Calculated properties

In the lab, Fe2MnO4 (Fd-3m) shows a volume of 10.96 Å³/atom (diffraction). With revPBE+D3, we obtain for spinel Fe₂MnO₄ (remark: D3 may have made this false) a volume of 11 Å³/atom. Calculations on Mg₂MnN₂ [C2/m] with DFT-r2SCAN yield a mean on site force constant (Mg) of 151 N/m, a mean on site force constant (Mn) of 216 N/m and a mean on site force constant (N) of 221 N/m. Calculations on Mg on Sr's site in SrMgB2O5 [P21/c] with r2SCAN with HSE06 band edges yield a unpaired electrons (charge +1) of 1, a unpaired electrons (charge 0) of 0.00 and a unpaired electrons (charge -2) of 0.00. With DFT-r2SCAN, we obtain for PPd₅Sn [P4/mmm] a field gradient Vzz (Sn) of 2.86 ×10²¹ V/m², a field gradient's asymmetry (Sn) of 0.00, a field gradient Vzz (P) of 0.67 ×10²¹ V/m² and a field gradient's asymmetry (P) of 0.00. Calculations on Br₆NbRb₂ [I4/mmm] with r2SCAN+rVV10 yield a quadrupole coupling size (Nb) of 86.0 MHz and a highest NQR line (Nb) of 14.3 MHz. With MACE-MPA-0 (machine-learned potential), we obtain for BaBi₂Ga₂O₇ [R32] a volume of 19 Å³/atom. With r2SCAN+U, we obtain for O₆Ti₂V [P4₂/mnm] an electron density of states mass of 9.1 m_e, an effective density of conduction states at 300 K of 6.9e+20 per cm³, a distance to the next conduction band of its spin of 0.00 eV, a hole mass of 9.9 m_e, a hole density of states mass of 11 m_e and an effective density of valence states at 300 K of 9.6e+20 per cm³. With DFT-HSE06, we obtain for C₁₀H₂₀Br₂GeS₄ [P2/c] a calculated least direct gap of 4.06 eV and a calculated band gap with spin-orbit coupling of 3.67 eV. With DFT-r2SCAN, we obtain for IK₂Na₂O₆ [C2/m] a magnetisation of 0.067 T. Calculations on PbSn₃Te₄ [Cmmm] with DFT (LDA) yield a volume of 31 Å³/atom. Calculations on Ca₅O₆Zn [C2/m] with r2SCAN+rVV10 yield a density of 3.86 g/cm³, an energy above competing phases of 54 meV/atom and a cohesive energy of 5.44 eV/atom. With r2SCAN+rVV10, we obtain for SrSe [P63/mmc] an electrons per atom (filled shells, Se 4p) of 5.5 and a band centre from the valence band top (filled shells, Se 4p) of -1.29 eV.